We ran PET-OMat-S (machine-learned potential) on O2 Pd1 Rh1 [R-3m] (-2% uniaxial strain along [11-20]) and found that its lowest optical phonon frequency at Γ (imaginary shown as negative) is 132.2 cm⁻¹. We ran r²SCAN+rVV10 on O7 Se1 Te2 [Pmn21] (remark: without LO-TO splitting) and found that its ω_max(Γ) is 906 cm⁻¹. We ran r2SCAN on Ag5SiS4 [Pmmn] and found that its reflectivity for light of wavelength 450 nm is 24 %, its reflectivity for light of wavelength 550 nm is 20 %, its reflectivity for light of wavelength 633 nm is 23 % and its reflectivity for light of wavelength 650 nm is 24 %. When C14H14F3NO3 [P-1] is calculated with HSE06, the calculated direct band gap is 2.94 eV and the calculated Eg^SOC is 2.84 eV. When Al2 K2 O7 Sb2 [P-3m1] is calculated with r2SCAN, the electron polaron level below the CBM is 1.25 eV and the EST (electron) is 0.28 eV. We ran PET-OMAD-S+D3(BJ) (machine-learned potential) on auric chloride [P21/c] and found that its atomic volume is 24 Å3/atom. Experimentally, it has a volume of 26.81 Å³/atom (diffraction). When a niobium monoxide/6H-SiC (000-1) stack is calculated with r2SCAN, the energy per unit interface area is -1.00 J/m². When Cu2 O5 Sc2 [I41/amd] is calculated with r²SCAN+U, the net magnetic moment μ is 0.0 μ_B/atom. When a (021) slab of brookite (titanium(IV) oxide) (top layer 2 O, then Ti2O, from the bulk band edges) is calculated with r2SCAN, the surface IP is 7.7 eV. In the lab, TiO2 (anatase, I41/amd) shows a surface ionisation energy of 7.3 eV (valence band maximum relative to vacuum). We ran r²SCAN with HSE06 band edges on a V_La center in pyrochlore LHO and found that its photoluminescence linewidth at room temperature for recombination of a conduction-band electron with the defect in charge state -2 is 0.71 eV. When Ir4 Ni1 [Immm] is calculated with MACE-MPA-0 (machine-learned potential), the lowest optical phonon frequency at Γ (imaginary shown as negative) is 96.30 cm⁻¹. When Br1 In1 S2 Sn1 [P21/m] is calculated with r²SCAN+rVV10 shifted to the HSE06 gap, the refractive index at 589 nm nearly normal to the bc plane is 2.61, the n (λ = 589 nm, E at 6° to c) is 2.69 and the index of refraction for b-polarized light (589 nm) is 2.88. When the (11-22) surface of NiAs-type AlP [P63/mmc] is calculated with r2SCAN, the specific surface energy is 0.8 J/m². When Au4 Y1 Zn2 Zr1 [P4/mmm] is calculated with r2SCAN, the interband contribution to ε2 at 0.5 eV is 91, the interband contribution to ε2 at 0.75 eV is 43, the interband contribution to ε2 at 1 eV is 27, the interband contribution to ε2 at 1.25 eV is 19, the interband contribution to ε2 at 1.5 eV is 15 and the interband contribution to ε2 at 2 eV is 13. When Dy3Au3Sb4 [I-43d] (at 600 K) is calculated with r2SCAN, the phonon frequency below which 50% of the heat is carried for a grain size of 100 nm is 29 cm⁻¹ and the phonon frequency below which 90% of the heat is carried for a grain size of 100 nm is 76 cm⁻¹. We ran r²SCAN+rVV10 on Ce1 Cs3 La3 S8 [R-3m] and found that its convex hull distance ΔE_hull is 29 meV per atom, its cohesive energy (E_coh) is 5.08 eV per atom and its density is 3.97 g/cm3. We ran r²SCAN+rVV10 with HSE06 band edges on Ba5Ta4O15 (0001) contacted by platinum (111) (remark: this method failed a lab check: a barrier's change between two metals on one substrate) and found that its ΦBn is 1.36 eV and its ΦBp is 2.99 eV. We ran HSE06 on a S_O center in Ca2 O8 Se3 [P-1] (site 2i at 0.25 0.07 0.96) and found that its trap level Et − Ev (+2/+4) is 1.06 eV, its trap depth Ec − Et (+2/+4) is 3.86 eV, its trap level Et − Ev (0/+2) is 1.48 eV and its trap depth Ec − Et (0/+2) is 3.44 eV. When a (100) slab of tetragonal TaRu (top layer a half-occupied layer of Ru, then Ta) is calculated with r2SCAN, the shift of the outer Ru atoms toward the vacuum, relative to the slab midplane is -0.29 Å. When Ag3 Al1 [Imm2] is calculated with SOGGA, the calculated band gap is 0.0 eV. When Pu4BiAs3 [Pm-3m] is calculated with PET-OMat-S (machine-learned potential), the B0 is 65 GPa. We ran r²SCAN+rVV10 on NdHg (100) on top of barium indate (100) and found that its closest atomic contact across the interface is 2.12 Å and its potential step due to the interface dipole is -0.0854 eV. When ZrPo [P63/mmc] (+1% uniaxial strain along [1-100]) is calculated with MS1 (remark: doubtful), the mean Fermi velocity ⟨vF⟩ is 3.773 10⁵ m/s. When Cu2 In3 Sn1 [Fmm2] is calculated with r2SCAN, the atomic volume is 20 Å3/atom.